compound; symmetry; case; method; remark; result; measured
tetragonal La₂RhTl₈; #123; -; DFT-r2SCAN; -; "ε1 at 633 nm -13; imaginary part of the dielectric function at 633 nm 18"; -
6H-rubidium magnesium fluoride; -; chlorine dopant on a fluorine site, site 6h at 0.52 0.04 0.25; r2SCAN with HSE06 band edges; -; "charge-state transition level (2+/+) referenced to the VBM 0.30 eV; charge-state transition level (2+/+) under the CBM 9.00 eV; charge-state transition level (+/0) referenced to the VBM 1.54 eV; charge-state transition level (+/0) under the CBM 7.76 eV"; -
rhombohedral Sr₃ZnNiO₆; #167; -; r2SCAN+U; -; "Ni–O nearest-neighbor distance 1.90 Å; Zn–O nearest-neighbor distance 2.16 Å; Sr–O nearest-neighbor distance 2.51 Å"; -
tetragonal Ti₂Fe₄BeAl; #123; -; DFT-r2SCAN; -; computed band gap 0.0 eV; -
monoclinic C₆H₈Cl₂N₂Pt; #13; -; DFT-r2SCAN; -; r²SCAN energy gap without spin-orbit interaction 1.76 eV; -
orthorhombic SrZnO; #63; -; DFT-r2SCAN; -; net magnetization 0.0 μB per atom; -
sapphire (alumina); -; lanthanum–lanthanum complex (La(Al)–La(Al)); DFT-r2SCAN; -; ΔE relative to the closest pair (lowest found, q = 0, d = 3.85 Å) 1.41 eV; -
tetragonal YNbPt₆; #123; -; DFT-r2SCAN; -; "elastic constant C11 332 GPa; elastic constant C12 170 GPa; elastic constant C13 165 GPa; elastic constant C33 325 GPa; elastic constant C44 110 GPa; elastic constant C66 122 GPa"; -
tetragonal PdPt₂; #139; (101) slab, terminated by half a layer of Pd over Pt; DFT-r2SCAN; -; work function Φ 5.1 eV; -
monoclinic Rh₃PtB₂; #6; -; DFT-r2SCAN; -; "abs. cross section per particle volume (small sphere in water, 400–700 nm) 18 μm²/μm³; abs. cross section per particle volume (small sphere in water, 700–1350 nm) 4.5 μm²/μm³"; -
monoclinic Mn₂CrSbO₆; #14; at 300 K; r2SCAN+U; -; "lattice contribution to the thermal conductivity 4.5 W/m-K; isotopically pure lattice thermal conductivity 4.5 W/m-K; phonon thermal conductivity κph in grains of size 100 nm 3.1 W/m-K; phononic thermal diffusivity 1.5 mm²/s; volumetric specific heat at constant volume 3.00 MJ/(m³ K); heat-capacity-weighted relative anharmonic linewidth (% of phonon frequency) 2.7"; -
CaWO4; I41/a; Ca on W's site; r2SCAN with HSE06 band edges; further charges may be stable; "unpaired-electron count n_unp at a net charge of +4 0.00; unpaired-electron count n_unp at a net charge of +2 2; unpaired-electron count n_unp at a net charge of +1 1; unpaired-electron count n_unp at a net charge of 0 0.00; unpaired-electron count n_unp at a net charge of -1 1; unpaired-electron count n_unp at a net charge of -2 0.00"; -
hexagonal SrSO₄ (strontium sulfate); #181; -; DFT-r2SCAN; -; "single-axis rms displacement u_rms (Sr, 0 K) 0.042 Å; single-axis rms displacement u_rms (S, 0 K) 0.045 Å; single-axis rms displacement u_rms (O, 0 K) 0.065 Å"; -
Ni4Pd; R-3m; (01-15) surface; r2SCAN+rVV10; -; surface formation energy 2.0 J/m2; -
monoclinic Pd₂V₂O₇; #15; -; DFT-r2SCAN; -; "V-site Vzz 3.28 ×10²¹ V/m²; ηQ(V) 0.32; V NQCC (absolute value) 4.13 MHz; highest zero-field quadrupole resonance frequency of the V nuclei 0.875 MHz"; -
UCu2Si2; I4/mmm; -; DFT-r2SCAN; -; "near-Fermi-level density of states (DOS, window half-width ≈ 0.4 eV) 0.566 states/eV per atom; maximum local spin moment 2.340 Bohr magnetons"; ordered moment 2 μB (for U, neutron powder diffraction)